DFT results

LN-type zinc metastannate by r²SCAN -> bulk modulus 195 GPa
calcium lanthanum ruthenium germanide CaLaRu2Ge2 (No. 99) by r²SCAN -> bulk modulus 75 GPa
VO2 (Cc) by r2SCAN+U -> bulk modulus 114 GPa [lab value: VO2 (monoclinic M1, P21/c): bulk modulus = 213 GPa (300 K, high-pressure powder XRD)]
strontium palladium rhodium oxide SrPdRhO6 (No. 149) by r²SCAN -> bulk modulus 101 GPa
calcium cobalt copper silicide CaCoCuSi2 (No. 119) by r²SCAN (remark: doubtful: a missing or small moment may come from starting with too little spin, or none) -> bulk modulus 112 GPa
neodymium cobalt silicide NdCoSi2 (No. 63) by r²SCAN -> bulk modulus 125 GPa
spinel magnesium scandium sulfide by r²SCAN -> bulk modulus 76 GPa
La2SbTe (No. 166) by r2SCAN+rVV10 -> bulk modulus 59 GPa
titanium trifluoride (TiF3) (No. 65) by r2SCAN+U -> bulk modulus 106 GPa
Fe-Pt-Ni compound Fe3PtNi2 (No. 65) by MACE-MPA-0 (machine-learned potential) -> bulk modulus 180 GPa
vanadium carbide V3C (No. 62) by PBEsol -> bulk modulus 250 GPa
Rh-Pt compound Rh5Pt4 (No. 139) by r²SCAN -> bulk modulus 279 GPa
strontium zinc phosphide SrZn2P2 (No. 139) by r²SCAN -> bulk modulus 63 GPa
calcium bismuth tantalum oxide CaBi2TaO8 (No. 65) by r²SCAN -> bulk modulus 148 GPa
CeB6 (Pm-3m) by BLYP -> bulk modulus 159 GPa [lab value: bulk modulus = 168 GPa (200 K, from elastic constants)]
potassium lanthanum actinium telluride K2LaAcTe4 (No. 10) by r2SCAN+rVV10 -> bulk modulus 28 GPa